Simulation summary

Sr2CuWO6 [I4/m]
functional: HSE
maximum local moment m_max: 0.77 μB
magnetic polarization J: 0.00 T
experimental value: ordered moment 0.57 μB (for Cu, 3 K, high-flux neutron powder diffraction)

EuSiB2O6 [P1]
functional: r²SCAN
remark: the magnetic order is undecided
magnetization M: 0.7 μB per atom

rutile TiO2 [P42/mnm]
functional: GGA-PBE
average high-frequency dielectric constant: 7.924
directionally averaged long-wavelength refractive index: 2.815
experimental value: electronic permittivity 7 (rutile, single crystal, direction not clearly stated), refractive index 2.616 (rutile, at 589 nm, lower of two principal indices)

2H-Ag, +1% biaxial strain in the (0001) plane
functional: GFN1-xTB (tight binding)
lowest Γ-point phonon frequency excluding acoustic modes (imaginary reported as negative): 70.15 cm^-1

cubic V [No. 229]
functional: GGA-PBE
density of states within about 0.4 eV of the Fermi energy: 1.564 states/eV per atom

Rb6Ba3P4S16 [P-42m]
functional: r2SCAN+rVV10
magnetization M: 0.0 μB per atom

NaBH4 [P63mc]
functional: r²SCAN
crystallographic density Dx: 1.06 g cm⁻³
E_compound − E_competing phases: 13 meV atom⁻¹
E_coh per atom: 3.14 eV atom⁻¹
experimental value: NaBH4 (Fm-3m): density 1.1 g/cm³

half-Heusler MgPdSb, wavelength: 633, thickness: 10
functional: GGA-PBEsol
lowest plasma energy ħω_p over all polarisations: 6.20 eV
ratio of the second-largest to the largest principal plasma energy: 1
optical transmission window width above the lowest-energy plasmon: 0.00 eV
reflectance R at λ = 633 nm: 23 %
plasmonic FOM (−Re ε/Im ε) at 633 nm: 0.18
L*: 51

orthorhombic Cs3 Ni1 O3 [No. 38]
functional: PBE0
maximum local moment m_max: 1.79 μB
magnetic polarization J: 0.00 T
min(E_non-FM) − EFM: -2 meV per magnetic atom

orthorhombic Hf2 N4 U1 [No. 63]
functional: r²SCAN
magnetization M: 0.0 μB per atom

orthorhombic F6 I2 Mo1 [No. 65]
functional: optB86b-vdW
crystallographic density Dx: 4.20 g cm⁻³
E_compound − E_competing phases: 22 meV atom⁻¹
DOS at the Fermi level: 0.25 per eV per atom

corundum-type Ti2O3 [R-3c]
functional: HSE
crystallographic density Dx: 4.63 g cm⁻³
experimental value: density 4.486 g/cm³ (298 K)

monoclinic O6 Sr1 V2 [No. 12]
functional: r²SCAN
calculated dE_g/d ln V: -0.32 eV
hydrostatic pressure coefficient of Eg: 22.6 meV per GPa

trigonal As2 Cu2 K1 La1 [No. 164]
functional: DFT-LDA
crystallographic density Dx: 5.81 g cm⁻³
DOS at the Fermi level: 0.175 per eV per atom

rhombohedral KNbO3 [No. 160]
functional: GGA-PBEsol
V/N: 13 A^3/atom
experimental value: KNbO3 (P4mm): volume 12.98 Å³/atom (diffraction)

ZrMo [Pm-3m]
functional: GGA-PBE
calculated band gap: 0.0 eV

antifluorite K2PtCl6
functional: HSE
calculated min. direct gap: 3.15 eV

rock-salt RbI [Fm-3m]
functional: GGA-PBEsol
Voigt–Reuss–Hill shear modulus: 5.26 GPa
isotropic Young's modulus in the Voigt–Reuss–Hill (VRH) scheme: 13.62 GPa
C11: 27.31 GPa
C12: 2.91 GPa
C44: 2.75 GPa
highest Γ-point phonon frequency of the simulation cell: 77.12 cm^-1
experimental value: shear modulus 5.02 GPa (rock salt, 300 K, Hill average of measured single-crystal constants, ultrasonic pulse), Young's modulus 13 GPa (polycrystal, 298 K), C11 25.85 GPa (rock salt, single crystal), C12 3.82 GPa (cubic, single crystal, 300 K), C44 2.81 GPa (single crystal, 240 K)

Li3Sb [Fm-3m], +1.8% shear strain between [001] and [110]
functional: GGA-PBEsol
remark: without LO-TO splitting
maximum zone-center phonon frequency (no LO-TO splitting): 356 cm^-1

CsNO2 [P3121]
functional: r2SCAN+rVV10
crystallographic density Dx: 3.87 g cm⁻³
E_compound − E_competing phases: 0 meV atom⁻¹
E_coh per atom: 3.87 eV atom⁻¹
experimental value: CsNO2 (cubic, Pm-3m): density 3.5 g/cm³

epsilon-ZrH2 [I4/mmm], -3.6% uniaxial strain along [100], other dimensions held
functional: GGA-PBEsol
mean nearest-neighbour distance: 2.026 angstrom
distance from hydrogen to the closest atom in its first coordination shell: 2.026 angstrom
longest H–X distance (X = first-shell neighbor): 2.222 angstrom

4H-SiC co-doped with Al (10^20.5 cm⁻³) and Ge (10^19.8 cm⁻³) and grown at 2200 °C with an anion share of 1
functional: VASP (PBEsol)
log10 of the free hole concentration p in cm⁻³: 20.50
acceptor energy level: 0.160 eV
supersaturation expressed as a chemical potential difference: -0.202 eV

B2 ScMg [No. 221]
functional: GGA-PBEsol
room-temperature resistivity: 27 μΩ-cm

orthorhombic Ir1 Mo1 Si1 [No. 62], no spin
functional: r²SCAN
crystallographic density Dx: 12.40 g cm⁻³
E_coh per atom: 6.35 eV atom⁻¹
DOS at the Fermi level: 0.642 per eV per atom